Computed values

r²SCAN run on Mo5CrSi2 in P-4m2 finished: local magnetic moment on Cr = 1.26 μ_B
r²SCAN run on SrCu2In5 in Immm finished: ρλ product along the least favorable axis = 22.9 ×10⁻¹⁶ Ω m²
r²SCAN run on Sc4C2BiSb in P-6m2 finished: computed electronic band gap Eg with SOC included = 0.00 eV
r2SCAN+rVV10 run on Li2Mg[B6O7(OH)6]2·2H2O in P-1 finished: elastic constant C45 = -4.9 GPa, elastic constant C46 = -2.0 GPa, elastic constant C56 = -0.7 GPa
r²SCAN run on W2RhPt2 in C2/m finished: W 5d contribution to N(EF) in states per eV per W atom = 0.81, Rh 4d contribution to N(EF) in states per eV per Rh atom = 0.83, Pt 5d contribution to N(EF) in states per eV per Pt atom = 0.33
r2SCAN+U run on Ba3CrTa2O9 in C2/m finished: mean Bader charge on barium atoms = 1.59 e, mean Bader charge on chromium atoms = 1.53 e, mean Bader charge on tantalum atoms = 2.94 e, mean Bader charge on oxygen atoms = -1.35 e
HSE run on YBiSe3 in P2_1/m, missing Bi atom (remark: further charges may be stable) finished: (+1/-1) CTL above the VBM = 0.74 eV, (+1/-1) CTL below the CBM = 1.18 eV, (-1/-3) CTL above the VBM = 1.01 eV, (-1/-3) CTL below the CBM = 0.91 eV
r²SCAN run on MgC2 in P42/mnm finished: computed energy band gap = 2.91 eV
r²SCAN run on TiRu2IrAl2 in Cmmm finished: atomic volume = 13.7 Å3/atom
r2SCAN+SOC run on K2PtSe2 in Immm finished: spin splitting of the valence band = 0.00 meV, valence-band spin-splitting coefficient α = 0.00 eV Å, CB spin splitting = 0.00 meV, conduction-band spin-splitting coefficient α = 0.00 eV Å
a dielectric-dependent hybrid+SOC run on PbZr0.5Ti0.5O3/LaScO3 heterojunction, coherently strained to (001)-oriented GdScO3 (remark: this method failed a lab check: barrier for electrons) finished: conduction band offset Ec(LaScO3) − Ec(PbZr0.5Ti0.5O3) = 2.198 eV
r²SCAN run on Ag5Au5In in P-1 finished: formation energy from the elements = -0.03 eV per atom
HSE06+SOC run on AgC6F5 in Cmcm, valence-band holes finished: maximum power factor per unit relaxation time (PF/τ) at 300 K = 7.3 ×10¹⁰ W/(m K² s), maximum power factor per unit relaxation time (PF/τ) at 600 K = 16 ×10¹⁰ W/(m K² s), maximum power factor per unit relaxation time (PF/τ) at 900 K = 21 ×10¹⁰ W/(m K² s)
r²SCAN run on ScZrZnAl in P4mm finished: R(450 nm) = 56 %, R(550 nm) = 56 %, R(633 nm) = 57 %, R(650 nm) = 57 %
r2SCAN+U run on ZnMnP2O7 in P21/c finished: net magnetic moment μ = 0.00 Bohr magnetons per atom
r²SCAN run on interface between MgCu2 and O-terminated diamond (111) finished: interfacial energy γ = -3.64 J m-2
r2SCAN+U shifted to the HSE06 gap run on Ca2MnO3 in P-3m1 finished: energy at which direct absorption first reaches 1 per micrometre = 4.67 eV, computed blueshift of the absorption onset from the bandgap = 0.37 eV, energy at which direct absorption first reaches 10 per micrometre = 5.90 eV, 589 nm absorption coefficient due to k-conserving transitions = 0.00 per μm, maximum theoretical PV efficiency for a 0.5-micrometer-thick absorber (direct absorption only) = 0.0 %
r²SCAN run on Mg2MnCr3S8 in R-3m finished: ρ = 3.22 g/cm3
r2SCAN+U+rVV10 and HSE06 run on CdCl2-type NiCl2 finished: frequency of the most intense IR-active phonon = 225 cm-1, integrated intensity of the strongest infrared absorption band = 293 km/mol, total infrared intensity = 330 km/mol, highest longitudinal-optic (LO) polar mode frequency = 301 cm-1
r²SCAN run on BiTa7O19 in P6_322 finished: EFG Vzz (Bi) = 10.6 ×10²¹ V/m², EFG asymmetry parameter η at the Bi site = 0.00, Bi quadrupolar coupling constant CQ (absolute value) = 108 MHz, highest zero-field quadrupole resonance frequency of the Bi nuclei = 17.9 MHz
r²SCAN run on Ti3Ni12Sb in Im-3m finished: computed energy band gap = 0.00 eV
r2SCAN+rVV10 run on amorphous In71Si29 oxide (remark: a learned potential made the glass) finished: high-frequency dielectric constant ε∞ = 3.65, static dielectric constant = 12.2
r2SCAN+rVV10 run on KPbMgCl6 in P-31c finished: EFG Vzz (Mg) = -0.104 ×10²¹ V/m², EFG asymmetry parameter η at the Mg site = 0.00, Mg quadrupolar coupling constant CQ (absolute value) = 0.501 MHz, highest zero-field quadrupole resonance frequency of the Mg nuclei = 0.150 MHz, EFG Vzz (Cl) = 10.0 ×10²¹ V/m², EFG asymmetry parameter η at the Cl site = 0.75
r²SCAN run on M'-type LuTaO4 finished: atomic volume = 12.0 Å3/atom [measured: volume 11.92 Å³/atom (diffraction)]
PBE0 run on low quartz (SiO2), C substituting for Si complexed with C substituting for Si (remark: C_Si–C_Si(0) may not be converged) finished: E_bind (C_{Si}^{×} + C_{Si}^{×} → (C_{Si}-C_{Si})^{×}, positive = bound) = -0.57 eV
r²SCAN run on Sr4IrGa in C2/c finished: DOS at the Fermi level (SOC included) = 0.34 per eV per atom
r²SCAN run on Mg2RhCu2 in R-3m finished: perceptual lightness L* = 83, color coordinate a* = 0.00, colour coordinate b* = 10, CIELAB chroma C* = 10
r²SCAN run on Li3As in P6_3/mmc, evaluated at temperature T = 300 K finished: median mean free path Λ of thermal energy carriers = 14 nm, median vg of heat-carrying phonons = 3.2 km/s, thermal-conductivity-weighted median phonon lifetime = 4.2 ps
r²SCAN run on La12Fe6Sb in Im-3 finished: atomic volume = 28.9 Å3/atom
r²SCAN run on CsTlSc2S4 in P-6m2 finished: n-type DOS effective mass = 2.4 m_0, electron effective density of states (Nc) at 300 K = 9.6e+19 cm⁻³, E_CB2 − E_CB1 = 0.12 eV, valence-band hole effective mass = 0.78 m_0, valence-band density-of-states effective mass = 1.1 m_0, effective density of states in the valence band at 300 K = 2.7e+19 cm⁻³
r2SCAN+U run on Cu3Zn3Te2O12 in I213 finished: average QTAIM atomic volume of Cu = 9.8 Å³, average QTAIM atomic volume of Zn = 9.7 Å³, average QTAIM atomic volume of Te = 8.7 Å³, average QTAIM atomic volume of O = 12.1 Å³
r²SCAN run on Mg6CoIn2 in P-62m finished: EFG Vzz (Co) = 5.53 ×10²¹ V/m², EFG asymmetry parameter η at the Co site = 0.09, Co quadrupolar coupling constant CQ (absolute value) = 56.2 MHz, highest zero-field quadrupole resonance frequency of the Co nuclei = 12.0 MHz, EFG Vzz (In) = 11.0 ×10²¹ V/m², EFG asymmetry parameter η at the In site = 0.02